Formula; Space group; Theory; Result; experiment
C28H20N2O4; P-1; r2SCAN+rVV10; "E above hull 243 meV atom⁻¹; cohesive energy 5.34 eV/atom; crystal density 1.41 g cm⁻³"; -
CsAgN₂O₆; #12; r2SCAN; "E above hull 0.0 meV atom⁻¹; cohesive energy 3.71 eV/atom; crystal density 3.86 g cm⁻³"; -
RbFeO2; Pbca; r2SCAN+U; "E above hull 0.0 meV atom⁻¹; crystal density 4.27 g cm⁻³"; -
NaTlI2; R-3m; r2SCAN+rVV10; "E above hull 18 meV atom⁻¹; cohesive energy 2.68 eV/atom; crystal density 5.36 g cm⁻³; formation energy per atom including spin-orbit coupling -1.031 eV/atom"; -
Sn2OF5; C2/m; r2SCAN; "E above hull 0.0 meV atom⁻¹; cohesive energy 4.21 eV/atom; crystal density 5.05 g cm⁻³; formation energy per atom including spin-orbit coupling -2.481 eV/atom"; -
Li2EuGeSe2S2; C2; r2SCAN; "E above hull 5 meV atom⁻¹; cohesive energy 3.87 eV/atom; crystal density 4.31 g cm⁻³"; -
KTaO3; Pm-3m; r2SCAN; "E above hull 0.0 meV atom⁻¹; cohesive energy 6.39 eV/atom; crystal density 7.00 g cm⁻³; formation energy per atom including spin-orbit coupling -2.924 eV/atom"; density 6.97 g/cm³ (perovskite), formation enthalpy -1408 kJ/mol (perovskite, powder, calorimetry)
Ba₂SI₂; #166; r2SCAN+rVV10; "E above hull 99 meV atom⁻¹; cohesive energy 4.23 eV/atom; crystal density 4.39 g cm⁻³; formation energy per atom including spin-orbit coupling -2.129 eV/atom"; -
SnCaO₃; #167; r2SCAN; "E above hull 35 meV atom⁻¹; cohesive energy 5.24 eV/atom; crystal density 5.48 g cm⁻³; formation energy per atom including spin-orbit coupling -2.460 eV/atom"; SnCaO3 (perovskite type, Pnma): density 5.572 g/cm³ (X-ray cell volume)
CsO₈; #71; r2SCAN+rVV10; "E above hull 0.0 meV atom⁻¹; cohesive energy 3.04 eV/atom; crystal density 3.21 g cm⁻³"; -
AlCr; #227; r2SCAN; "E above hull 65 meV atom⁻¹; cohesive energy 3.71 eV/atom; crystal density 4.76 g cm⁻³"; -
ThBaTl₂S₄; #10; r2SCAN+rVV10; "E above hull 70 meV atom⁻¹; cohesive energy 4.80 eV/atom; crystal density 6.26 g cm⁻³; formation energy per atom including spin-orbit coupling -1.565 eV/atom"; -